compound & space group & case & functional & result & experiment \\
\hline
Zr3ON3 & I-43m & spin-orbit: if heavy & r2SCAN with the coupling to phonons & Sommerfeld coefficient γ in r2SCAN, with any correction for spin-orbit coupling 4.70 mJ/(mol K²) & - \\
Sc3Rh4Al & P4/mmm & spin-orbit: if heavy & r2SCAN with the coupling to phonons & Sommerfeld coefficient γ in r2SCAN, with any correction for spin-orbit coupling 5.53 mJ/(mol K²) & - \\
T1-pentamolybdenum trisilicide & - & - & r2SCAN with the coupling to phonons & Sommerfeld coefficient γ in r2SCAN, with any correction for spin-orbit coupling 13.48 mJ/(mol K²) & - \\
HfZr3BN3 & Pm-3m & - & Eliashberg theory (on r2SCAN's linear response, with PBEsol's spin-orbit correction) & Sommerfeld coefficient γ in r2SCAN, with any correction for spin-orbit coupling 8.72 mJ/(mol K²); superconducting temperature by anisotropic Eliashberg theory in r2SCAN, with any correction for spin-orbit coupling 5.3 K; electron-phonon coupling λ 0.61; superconducting temperature by isotropic Eliashberg theory in r2SCAN, with any correction for spin-orbit coupling 4.8 K; spread of the superconducting gap over the Fermi surface in r2SCAN, with any correction for spin-orbit coupling 53 %; London penetration depth without defects in r2SCAN, with any correction for spin-orbit coupling 46 nm & - \\
HfRuP & P4/nmm & - & Eliashberg theory (on r2SCAN's linear response, with PBEsol's spin-orbit correction) & Sommerfeld coefficient γ in r2SCAN, with any correction for spin-orbit coupling 7.70 mJ/(mol K²); superconducting temperature by anisotropic Eliashberg theory in r2SCAN, with any correction for spin-orbit coupling 5.8 K; electron-phonon coupling λ 0.74; superconducting temperature by isotropic Eliashberg theory 5.1 K; spread of the superconducting gap over the Fermi surface in r2SCAN, with any correction for spin-orbit coupling 51 %; London penetration depth without defects in r2SCAN, with any correction for spin-orbit coupling 61 nm & HfRuP (P-62m): superconducting temperature = 12.7 K (the upper end of a transition 1.6 K wide, by ac magnetic susceptibility, on a sintered polycrystal) \\
ZrNb3N3 & Pm-3m & spin-orbit: if heavy & r2SCAN with the coupling to phonons & Sommerfeld coefficient γ in r2SCAN, with any correction for spin-orbit coupling 12.48 mJ/(mol K²) & - \\
Mg4In5Ga & P-1 & - & r2SCAN with the coupling to phonons & Sommerfeld coefficient γ in r2SCAN, with any correction for spin-orbit coupling 13.76 mJ/(mol K²) & - \\
Cs2Ag3 & P-3m1 & spin-orbit: if heavy & r2SCAN with the coupling to phonons & Sommerfeld coefficient γ in r2SCAN, with any correction for spin-orbit coupling 9.35 mJ/(mol K²) & - \\